- xenotime-type LuPO4: PET-OMAD-S (machine-learned potential) elastic stiffness constant C44 51.40 GPa, VRH Poisson's ratio 0.253, longitudinal acoustic velocity (polycrystalline average) 5.708 km s⁻¹, vt (polycrystal) 3.282 km s⁻¹, Debye temperature from elastic wave velocities 477.9 K; vs observed: C44 = 84.6 GPa (Brillouin scattering), Poisson's ratio = 0.31 (Hill average of elastic constants measured by Brillouin scattering), longitudinal speed of sound = 6.4 km/s (as a Hill average, from the elastic constants), transverse speed of sound = 3.35 km/s (as a Hill average, from the elastic constants), Debye temperature = 495.1 K (single crystal, from elastic constants)
- Pd2AuAgSn in No. 156: PET-MAD-S 1.6 (machine-learned potential) elastic stiffness constant C44 16.19 GPa, VRH Poisson's ratio 0.419, longitudinal acoustic velocity (polycrystalline average) 3.455 km s⁻¹, vt (polycrystal) 1.289 km s⁻¹, Debye temperature from elastic wave velocities 163.2 K
- Hf2TiCN2 in P3m1: PET-OMat-S (machine-learned potential) elastic stiffness constant C44 170.9 GPa, VRH Poisson's ratio 0.225, longitudinal acoustic velocity (polycrystalline average) 6.455 km s⁻¹, vt (polycrystal) 3.847 km s⁻¹, Debye temperature from elastic wave velocities 564.9 K
- NbRhCo2 in No. 123: MACE-MPA-0 (machine-learned potential) elastic stiffness constant C44 144.2 GPa, VRH Poisson's ratio 0.303, longitudinal acoustic velocity (polycrystalline average) 6.329 km s⁻¹, vt (polycrystal) 3.363 km s⁻¹, Debye temperature from elastic wave velocities 474.0 K
- Cd3SnSe4 in P4/mmm: PET-OMAD-S (machine-learned potential) elastic stiffness constant C44 20.41 GPa, VRH Poisson's ratio 0.312, longitudinal acoustic velocity (polycrystalline average) 3.815 km s⁻¹, vt (polycrystal) 1.995 km s⁻¹, Debye temperature from elastic wave velocities 232.8 K
- LiNi2Sn in Fm-3m: r2SCAN meta-GGA elastic stiffness constant C44 80.06 GPa, VRH Poisson's ratio 0.393
- HfNbC2 in No. 164: SevenNet-l3i5 (machine-learned potential) elastic stiffness constant C44 98.50 GPa, VRH Poisson's ratio 0.272, longitudinal acoustic velocity (polycrystalline average) 6.733 km s⁻¹, vt (polycrystal) 3.766 km s⁻¹, Debye temperature from elastic wave velocities 536.8 K
- Al3AsSb2 in P3m1: PET-OMAD-S (machine-learned potential) elastic stiffness constant C44 26.15 GPa, VRH Poisson's ratio 0.270, Vickers hardness predicted by an empirical model 4.448 GPa, longitudinal acoustic velocity (polycrystalline average) 4.778 km s⁻¹, vt (polycrystal) 2.682 km s⁻¹, Debye temperature from elastic wave velocities 296.2 K
- Heusler ScCu2In: DFT-LDA elastic stiffness constant C44 83.90 GPa, VRH Poisson's ratio 0.306, longitudinal acoustic velocity (polycrystalline average) 5.000 km s⁻¹, vt (polycrystal) 2.641 km s⁻¹, Debye temperature from elastic wave velocities 354.5 K
- α-cristobalite SiO2: PET-OMAD-S (machine-learned potential) elastic stiffness constant C44 67.73 GPa, VRH Poisson's ratio -0.266, longitudinal acoustic velocity (polycrystalline average) 5.288 km s⁻¹, vt (polycrystal) 4.113 km s⁻¹, Debye temperature from elastic wave velocities 531.5 K; vs observed: C44 = 67.2 GPa (Brillouin scattering), Poisson's ratio = -0.16 (α-cristobalite, average over directions), Debye temperature = 475 K (α-cristobalite, calorimetric, low-temperature limit, approximate); SiO2 (amorphous, fused quartz): longitudinal speed of sound = 5968 m/s, or 5.968 km/s; SiO2 (amorphous, fused silica): transverse speed of sound = 3.8 km/s
- InAl2P2N in P3m1: DFT (PBEsol) elastic stiffness constant C44 37.13 GPa, VRH Poisson's ratio 0.297, Vickers hardness predicted by an empirical model 6.814 GPa, longitudinal acoustic velocity (polycrystalline average) 6.542 km s⁻¹, vt (polycrystal) 3.516 km s⁻¹, Debye temperature from elastic wave velocities 441.5 K
- AlB2N2P in No. 119: PET-MAD-S 1.6 (machine-learned potential) elastic stiffness constant C44 191.4 GPa, VRH Poisson's ratio 0.192, Vickers hardness predicted by an empirical model 24.34 GPa, longitudinal acoustic velocity (polycrystalline average) 11.54 km s⁻¹, vt (polycrystal) 7.126 km s⁻¹, Debye temperature from elastic wave velocities 1110 K
- B3 ZnO: DFT (PBEsol) elastic stiffness constant C44 63.01 GPa, VRH Poisson's ratio 0.379, longitudinal acoustic velocity (polycrystalline average) 5.886 km s⁻¹, vt (polycrystal) 2.603 km s⁻¹, Debye temperature from elastic wave velocities 384.3 K; vs observed: ZnO (P63mc): transverse speed of sound = 3 km/s, Debye temperature = 416 K; ZnO (hexagonal, P63mc): Poisson's ratio = 0.358 (293 K, polycrystal average from single-crystal data); ZnO (zincite, P63mc): longitudinal speed of sound = 6.4 km/s
- NbRe2 in No. 164: PET-OMAD-S (machine-learned potential) elastic stiffness constant C44 85.36 GPa, VRH Poisson's ratio 0.360, longitudinal acoustic velocity (polycrystalline average) 4.966 km s⁻¹, vt (polycrystal) 2.321 km s⁻¹, Debye temperature from elastic wave velocities 312.3 K
- TiAl3 in Fmmm: PET-OMAD-S (machine-learned potential) elastic stiffness constant C44 89.55 GPa, VRH Poisson's ratio 0.177, longitudinal acoustic velocity (polycrystalline average) 7.835 km s⁻¹, vt (polycrystal) 4.909 km s⁻¹, Debye temperature from elastic wave velocities 644.2 K; vs observed: TiAl3 (I4/mmm): Poisson's ratio = 0.196 (ultrasonic pulse echo), Debye temperature = 681 K (single crystal, 295 K, from elastic constants, ultrasonic velocities)
- NbMo3 in No. 123: PET-MAD-S 1.6 (machine-learned potential) elastic stiffness constant C44 67.51 GPa, VRH Poisson's ratio 0.294, longitudinal acoustic velocity (polycrystalline average) 5.217 km s⁻¹, vt (polycrystal) 2.820 km s⁻¹, Debye temperature from elastic wave velocities 370.2 K